Simulation summary

Within r2SCAN, Y2Rh7P4 [#31] is found to have a ΔHf of -1.11 eV atom⁻¹. The (100) surface plane of Cr2As [#129] (7.0 Å thick film) was studied in MS0 (remark: doubtful: it includes the strain energy of another functional's geometry), where its γ_surf equals 1.54 J/m². CeB2O4Cl [#2] was studied in r2SCAN+U, where its V/N equals 13.4 A^3/atom. Measurements on it find a volume of 13.26 Å³/atom (diffraction). monoclinic HfO2 [P21/c] was studied in mBJ, where its electron effective mass m* equals 1.40 m0. Electrons in BaAgAs [P63/mmc] was studied in HSE06+SOC, where its 900 K Seebeck coefficient when doped to 1e+18 carriers per cubic centimeter equals -229 μV K⁻¹, its 900 K Seebeck coefficient when doped to 1e+19 carriers per cubic centimeter equals -492 μV K⁻¹, its 900 K Seebeck coefficient when doped to 1e+20 carriers per cubic centimeter equals -315 μV K⁻¹ and its 900 K Seebeck coefficient when doped to 1e+21 carriers per cubic centimeter equals -152 μV K⁻¹. BiNiRhO6 [#102] was studied in r2SCAN+U, where its abs(m_spin) on Ni (SOC) equals 1.65 μB and its abs(m_spin) on Rh (SOC) equals 0.81 μB. YbFe(PO4)2 [C2/m] was studied in HSE06, where its calculated Eg (direct) equals 3.77 eV. Within r2SCAN, Cu2FeSiS4 [Pmn21] is found to have a frequency-pressure slope of the highest phonon mode of 6.1 cm-1/GPa, a mode Grüneisen parameter γ of the highest optical phonon of 1.02, a lowest mode Grüneisen parameter γi, excluding modes below 50 cm-1 of -1.3 and a bulk modulus B of 85 GPa. Ni4RhGa5 [#123] was studied in r2SCAN, where its real part of the dielectric constant at a wavelength of 633 nm equals 0.51 and its ε2 at 633 nm equals 11. Within r2SCAN, Sr3Al2O6 [I4/mmm] is found to have a modulus of rigidity of 76 GPa and an elastic modulus (E) of 191 GPa. Within r2SCAN, the (100) surface plane of Zr4NiP [#124] (Zr termination above Ni) is found to have a work function of 3.00 eV. Within BEEF-vdW, ordered Mg0.5Zn0.5Se [#123] is found to have an incompressibility of 61 GPa.